At the PBEsol+SOC level, YAl2 (space group Fd-3m) shows a mean atomic volume of 19.8 Å3/atom.
According to PBE, Ba2CaTeO6 (space group Fm-3m) has a density of 5.85 g/cm^3, an E_compound − E_competing phases of -69 meV per atom and a cohesive energy per atom of 5.04 eV atom⁻¹. Experiment gives Ba2CaTeO6 (Fm-3m) a density of 6.04 g/cm³ (perovskite-type, X-ray density).
At the PBEsol level, Li7Ge2 (space group P-3m1) shows a formation energy from the elements of -0.34 eV atom⁻¹.
At the PBEsol level, Sc2PC2 (space group I4/mmm) shows a mean atomic volume of 12.4 Å3/atom.
According to HSE06, FeSnS3 (space group Cc) has a calculated E_gap of 1.07 eV.
At the r2SCAN level, NaSbBr2F2 (space group C2/c) shows a net spin moment of 0.00 μB/atom.
According to PBEsol, L10 PtZn (space group P4/mmm) (at p = 5 GPa) has a mean density of states in a window of roughly ±0.2 eV centred on EF of 0.212 states/eV per atom, a ⟨vF⟩ of 11.55 10⁵ m/s, an arithmetic mean of the Voigt and Reuss shear moduli of 81.35 GPa, a polycrystalline Young's modulus (Hill) of 218.3 GPa, a C11 of 373.4 GPa and a C12 of 132.0 GPa.
According to PBE, AlBP2 (space group P-4m2) (remark: doubtful: it includes the strain energy of another functional's geometry) has an enthalpy of mixing ΔH_mix from the F-43m end members BP and AlP of 262.8 meV per atom.
At the PET-OMAD, quasi-harmonic to first order (on a structure that the potential relaxed and DFT didn't) level, Pd3HgTlSe2 (space group R-3m) shows an orientationally averaged coefficient of linear thermal expansion α at 300 K from a machine-learned interatomic potential of 19.6 ppm/K, a lattice thermal expansion coefficient (1/a)(da/dT) at 300 K with an ML potential of 11.9 ppm/K, a linear thermal expansion coefficient along the b axis at 300 K from a machine-learned potential of 11.9 ppm/K and an αc (300 K, MLIP) of 35.1 ppm/K.
According to PBEsol, ZrSiAs (space group P4/nmm) has a density of 6.09 g/cm^3 and a N(EF) of 0.32 per eV per atom.
According to r²SCAN+U, Mg2FeTaO6 (space group R3) has a largest local moment of 3.95 μ_B, a volume magnetization μ0M of 0.00 T and an energetic preference for ferromagnetism over the lowest-lying alternative ordering of -6 meV per magnetic atom.
At the r2SCAN level, NaBaAl4O6N (space group P63mc) shows a mean atomic volume of 12.4 Å3/atom.
According to r2SCAN, L21 Co2TiAl has a density of 6.49 g/cm^3, an E_compound − E_competing phases of -85 meV per atom, a cohesive energy per atom of 5.04 eV atom⁻¹ and a N(EF) of 0.25 per eV per atom.
At the PBE0 level, CsWO3F (space group Cm) shows a mean atomic volume of 16.9 Å3/atom.
At the PBE0 level, LiAl(SO4)2 (space group P-4) shows a mean atomic volume of 15.3 Å3/atom.
At the HSE06 level, CsBi3F10 (space group Fm-3m) shows a calculated E_gap of 5.66 eV.
According to r2SCAN, K2SiO3 (space group Cmcm) (remark: without LO-TO splitting) has a highest phonon wavenumber at q = 0 (without LO–TO splitting) of 1021 1/cm.
According to r²SCAN with spin-orbit coupling, CdSb2S3I2 (space group C2/m) has an Eg (r2SCAN+SOC) of 1.30 eV.
At the r2SCAN level, MnFeSn4 (space group P4/nbm) shows a density of 8.08 g/cm^3, an E_compound − E_competing phases of 83 meV per atom, a cohesive energy per atom of 3.42 eV atom⁻¹ and a N(EF) of 0.48 per eV per atom.
According to r2SCAN, NaVB4 (space group P6/mmm) has a formation energy from the elements of -0.39 eV atom⁻¹.
According to r2SCAN, La2Fe5Ni12 (space group R32) has a density of 8.36 g/cm^3, an E_compound − E_competing phases of 33 meV per atom, a cohesive energy per atom of 4.72 eV atom⁻¹ and a N(EF) of 0.82 per eV per atom.
According to MACE-MPA-0 (machine-learned potential), CoNiCuSn (space group P21/m) (uniaxially strained by -0.75% along [001]) has a mean atomic volume of 13.3 Å3/atom.
At the Stillinger-Weber (force field) level, cubic CdSe (space group F-43m) shows a mean atomic volume of 27.7 Å3/atom. In the lab, CdSe (P63mc) shows a volume of 28.05 Å³/atom (diffraction).
At the r2SCAN level, Pt2B (space group P41) (non-spin-polarized) shows a density of 16.74 g/cm^3, a cohesive energy per atom of 6.12 eV atom⁻¹ and a N(EF) of 0.369 per eV per atom.